Simulation summary

tetragonal ZrAl3(101) on monoclinic Zn2V2O7(110)
functional: r2SCAN+rVV10
shortest distance across: 1.76 Å
interface dipole: -0.385 eV

ZnTa2N4 [Fd-3m], electrons
functional: HSE06 + spin-orbit coupling
Seebeck coefficient at 900 K (doping 1e+18 per cm³): -526 μV/K
Seebeck coefficient at 900 K (doping 1e+19 per cm³): -334 μV/K
Seebeck coefficient at 900 K (doping 1e+20 per cm³): -156 μV/K

nickel cobalt fluoride NiCo2F6 [No. 136]
functional: r2SCAN+U
Neel temperature: 39 K
mean field temperature: 55 K
Curie Weiss temperature: -58 K
magnon bandwidth: 16 meV
fastest magnon speed: 3.0 km/s
slowest magnon speed: 1.8 km/s

erbium nickel boride Er2Ni3B6 [No. 65]
functional: r2SCAN
mean Bader charge (Er): 1.75 e
mean Bader charge (Ni): -0.14 e
mean Bader charge (B): -0.51 e

Cr5Se4Te4 [No. 12]
functional: r2SCAN
shear modulus: 29 GPa
Young's modulus: 73 GPa

yttrium iridium boride YIrB4 [No. 139]
functional: r2SCAN
states at the Fermi level per eV per atom of its element (Y 4d): 0.21
states at the Fermi level per eV per atom of its element (Ir 5d): 0.22
states at the Fermi level per eV per atom of its element (B 2p): 0.084

yttrium platinum silver silicide Y2Pt3AgSi4 [No. 115]
functional: r2SCAN
absorption of a small sphere in water (400 to 700 nm): 20 μm²/μm³
absorption of a small sphere in water (700 to 1350 nm): 7.3 μm²/μm³

hafnium tin carbide Hf4Sn2C3 [No. 164], non-spin-polarized
functional: r2SCAN
volume: 16.0 Å³/atom

Cr-Ir-Rh compound CrIr2Rh [No. 119], neutral Cr antisite on the Ir site (Cr_Ir) (site 1 of 2), 32-site supercell
functional: PBEsol
remark: doubtful
mean outward shift of the defect site's first shell of neighbours: -0.022 Å
largest shift of a host atom: 0.039 Å

BaFeMn2O9Si2 [No. 5]
functional: r2SCAN+U
elastic constant (C46): -12.2 GPa

Cl [No. 64]
functional: rev-vdW-DF2
density: 2.303 g/cm³
mean distance to the nearest neighbour: 2.039 Å
lattice constant a: 6.325 Å
lattice constant b: 4.019 Å
lattice constant c: 8.044 Å
mean distance from the Cl site to its first shell of neighbours: 2.039 Å
measured: density = 2.09 g/cm³ (orthorhombic), a = 6.24, b = 4.48, c = 8.26 Å (113 K, diffraction, on the paper's own axes)

Sr-Zn-Ga compound Sr3ZnGa [No. 63]
functional: r2SCAN+rVV10
net magnetic moment: 0.00 μB/atom